First-principles data

Compound, Symmetry, Case, Method, Remark, Result, experiment
K2GeAs2, Ibam, -, r2SCAN+rVV10, -, rms displacement along one axis at 298 K (K) 0.164 Å; rms displacement along one axis at 298 K (Ge) 0.116 Å; rms displacement along one axis at 298 K (As) 0.134 Å, -
Sc_Ni at the NiSi(001)/Si(001) interface, -, 2D concentration of 1.12×10¹⁴ atoms per cm², HSE06, another sort of site lies lower; a nearly equal site gives another shift; an idealized interface; the same calculation in r2SCAN failed its lab check, shift of the electron barrier (doped less clean) -0.28 eV, -
BeGeAsP, Cc, -, r²SCAN, signs depend on the cell's orientation, ions' part of the Pockels coefficient (r23) 0.20 pm/V; ions' part of the Pockels coefficient (r13) -0.23 pm/V; ions' part of the Pockels coefficient (r42) 0.33 pm/V; ions' part of the Pockels coefficient (r51) -0.35 pm/V; ions' part of the Pockels coefficient (r11) 0.19 pm/V; ions' part of the Pockels coefficient (r62) 0.09 pm/V, -
MgPdPt14, P4/mmm, -, r²SCAN, -, interband ε2 (0.5 eV) 167; interband ε2 (0.75 eV) 76; interband ε2 (1 eV) 51; interband ε2 (1.25 eV) 41; interband ε2 (1.5 eV) 31; interband ε2 (2 eV) 19, -
Sc5Al3, I4/mmm, -, r²SCAN, -, magnetic moment 0.0 μB/atom, -
Ca3ScRh8, R3m, -, r²SCAN, -, colour CIELAB (L*) 86; colour CIELAB (a*) 3; colour CIELAB (b*) 4; colour CIELAB (C*) 5, -
MgAl2B6, P6/mmm, -, PBEsol, -, lowest optical phonon at the zone centre (negative if imaginary) 248.4 cm⁻¹; resistivity from phonons at 300 K (in the basal plane) 3.171 μΩ cm; resistivity from phonons at 300 K (along c) 2.061 μΩ cm; electron-phonon coupling constant λ 0.237; electrons' mean free path at 300 K 50.90 nm, -
Y2MgGeO6, R-3, -, r²SCAN, -, hydrostatic bulk modulus 153 GPa, -
AcRuAsH, P4/nmm, -, r²SCAN, -, states at the Fermi level 0.44 per eV per atom, -
SrGa2Sb2, P2/m, -, r²SCAN, -, lattice thermal conductivity in its best direction at 300 K by the Boltzmann equation in r2SCAN 4.46 W/(m K), -
wolframite-type NiMoO4, P2/c, +0.8% uniaxial strain along [010], r²SCAN, -, volume 11 Å³/atom, -
YPtCu4, F-43m, -, r²SCAN, -, bulk modulus 144 GPa, -
Gd2MoO6, C2/c, -, r²SCAN, -, electron density of states mass 11 m_e; effective density of conduction states at 300 K 9.2e+20 per cm³; distance to the next conduction band of its spin 0.01 eV; hole mass 2.8 m_e; hole density of states mass 6.4 m_e; effective density of valence states at 300 K 4.1e+20 per cm³, -
CsKSe, P4/nmm, at the lattice parameters of CsTlSe, r²SCAN, -, onset of strong absorption (10 per μm) 3.611 eV; reflectance at 589 nm 12.26 %; refractive index at 589 nm 2.078; extinction coefficient at 589 nm 0.000; refractive index at 193 nm 1.278; extinction coefficient at 193 nm 1.079, -
hexagonal LiPd(10-10) on tetragonal Cu2ZnSiTe4(001), -, -, r2SCAN+rVV10 with HSE06 band edges, this method failed a lab check: a barrier's change between two metals on one substrate, electron barrier 0.53 eV; hole barrier 0.35 eV, -
ordered Zr0.75Ti0.25Se, Fdd2, -, WC, -, density of states within about 0.4 eV of the Fermi level 0.499 states/eV per atom, -
CsCuF6, R-3m, -, r²SCAN, -, nearest neighbours (Cu–F) 1.76 Å; nearest neighbours (Cs–F) 3.20 Å, -
Y3Mg2TiS8, R-3m, -, r²SCAN, -, rms displacement along one axis at 0 K (Y) 0.042 Å; rms displacement along one axis at 0 K (Mg) 0.059 Å; rms displacement along one axis at 0 K (Ti) 0.048 Å; rms displacement along one axis at 0 K (S) 0.052 Å, -
orthorhombic ZrSi2(001) on top of tetragonal BaTe2(100), -, -, r2SCAN+rVV10, this method failed a lab check: work of separation, work of separation 1.12 J/m², -
LiZn(SO4)F, Pnma, -, r2SCAN shifted to the HSE06 gap, -, refractive index at 589 nm (along a) 1.60; refractive index at 589 nm (along b) 1.62; refractive index at 589 nm (along c) 1.62, -
TaP, I41md, "+3% biaxial strain in the (100) plane, other dimensions held", vdW-DF-cx, -, calculated band gap 0.0 eV, "unstrained TaP (I41md): band gap 0 eV (metallic, no gap)"
Ba2Pt4SnAs3, P-4m2, -, r²SCAN, -, states at Fermi level with spin-orbit coupling 0.56 per eV per atom, -
V3Cr3Ga2, Pmm2, -, r²SCAN, -, cohesive energy 3.87 eV/atom; density 6.90 g/cm³, -
SnGeAs2Se2, Pnna, -, r2SCAN+D3(BJ), -, mean distance from Sn to its 4 nearest neighbours 2.591 Å, -
Pd6AgZn5, Immm, -, r²SCAN, -, volume 14 Å³/atom, -
MgScGaO4, Imma, "Pr substituting for Sc, defect formation energy minimized over growth conditions", r2SCAN with HSE06 band edges, -, formation energy with Fermi level in mid gap 2.75 eV, -
ordered Mg1.5Hg0.5MnS3, P3m1, -, MACE-MPA-0 (machine-learned potential), not the ground state, formation energy -0.9 eV/atom, -
W2N3, P31, -, r²SCAN, -, resistivity times mean free path along worst axis 438 ×10⁻¹⁶ Ω m², -
AlP/Al0.375Ga0.625As0.9375Sb0.0625 interface on GaAs(001), -, -, HSE06 + spin-orbit coupling, -, electron barrier from the first layer into the second 0.612 eV; hole barrier from the first layer into the second -0.847 eV; calculated first layer's gap 1.886 eV; calculated second layer's gap 1.652 eV, -
Cs2SrV4O12, P4/mmm, free carriers (electrons), HSE06 + spin-orbit coupling, -, Seebeck coefficient at 300 K (doping 1e+18 per cm³) -596 μV/K; Seebeck coefficient at 300 K (doping 1e+19 per cm³) -399 μV/K; Seebeck coefficient at 300 K (doping 1e+20 per cm³) -215 μV/K; Seebeck coefficient at 300 K (doping 1e+21 per cm³) -86 μV/K, -
LaMg2H7, P41212, -, r²SCAN, -, bulk modulus 67 GPa, -
CrF3·9H2O, R3, -, r2SCAN+U+rVV10, -, shear modulus 5.4 GPa; Young's modulus 15.3 GPa; Poisson ratio 0.43; density 1.69 g/cm³; hydrostatic bulk modulus 33.1 GPa; universal anisotropy index 2.1, -